When sulvanite-type Cu3TaSe4 [P-43m] is calculated with r2SCAN+rVV10, the formation energy is -0.57 eV per atom. We ran r2SCAN+rVV10 on TaI3Br [#5] and found that its formation energy is -0.66 eV per atom. We ran PBEsol on ordered BaTi0.5Zr0.5O3 [#123] and found that its formation energy is -3.30 eV per atom. When TaCo2B [#14] is calculated with r2SCAN, the formation energy is -0.43 eV per atom. We ran r2SCAN on Ra2PbTeO6 [#148] and found that its formation energy is -2.06 eV per atom. When PtS2 (P-3m1) is measured, the formation enthalpy is -110 kJ/mol (298 K, thermochemical tables). We ran r2SCAN+rVV10 on PtS2 [#186] and found that its formation energy is -0.44 eV per atom. We ran r2SCAN on LiBH2S [Cmme] and found that its formation energy is -0.45 eV per atom. We ran r2SCAN+D4 on Cl2O3 [#4] and found that its formation energy is 0.13 eV per atom.